Calculated properties

GaAlBAs3 (P3m1, No. 156), +1% biaxial strain in the (11-20) plane; LDA; V/N: 19.8 Å³ per atom
LaZn (Pm-3m, No. 221), at 4 GPa; PBE; V/N: 25.2 Å³ per atom [observed: LaZn (Pm-3m) at ambient pressure: volume 26.37 Å³/atom (diffraction)]
Na2FeScO4 (R-3m, No. 166); r2SCAN+U; V/N: 11.1 Å³ per atom
half-Heusler TiNiGe, at 3 GPa; r2SCAN; V/N: 14.5 Å³ per atom
body-centered cubic Ba; PET-OMAD-S (machine-learned potential); V/N: 58.1 Å³ per atom [observed: volume 63.44 Å³/atom (300 K, diffraction)]
half-Heusler LiAlSi, at 7.5 GPa; r2SCAN; V/N: 15.7 Å³ per atom [observed: LiAlSi (F-43m) at ambient pressure: volume 17.38 Å³/atom (diffraction)]
rock-salt CaTe (Fm-3m), at 1.5 GPa; SevenNet-0+D3(BJ) (machine-learned potential); V/N: 30.4 Å³ per atom [observed: CaTe (Fm-3m) at ambient pressure: volume 31.93 Å³/atom (diffraction)]
Cs3ZnAlO4 (C2, No. 5); r2SCAN; V/N: 21.0 Å³ per atom
Cs2AuNbSe4 (Fddd, No. 70); PBE; V/N: 36.9 Å³ per atom
MgGeO2 (R-3m, No. 166); PBEsol; V/N: 11.3 Å³ per atom
K4CuO2I (Cmmm, No. 65); r2SCAN; V/N: 25.9 Å³ per atom
AlO(OH) (I212121, No. 24); PBE; V/N: 14.0 Å³ per atom [observed: AlO(OH) (Pnma): volume 7.38 Å³/atom (diffraction)]
B1 MgSe, -1.5% uniaxial strain along [110]; PBEsol; V/N: 20.1 Å³ per atom
Cr6IrSi (Pm-3, No. 200); r2SCAN; V/N: 13.0 Å³ per atom
PtK2 (Fm-3m, No. 225); PET-OMAD-S (machine-learned potential); V/N: 34.9 Å³ per atom
NaCd2AlO4 (I-42m); r2SCAN; V/N: 14.1 Å³ per atom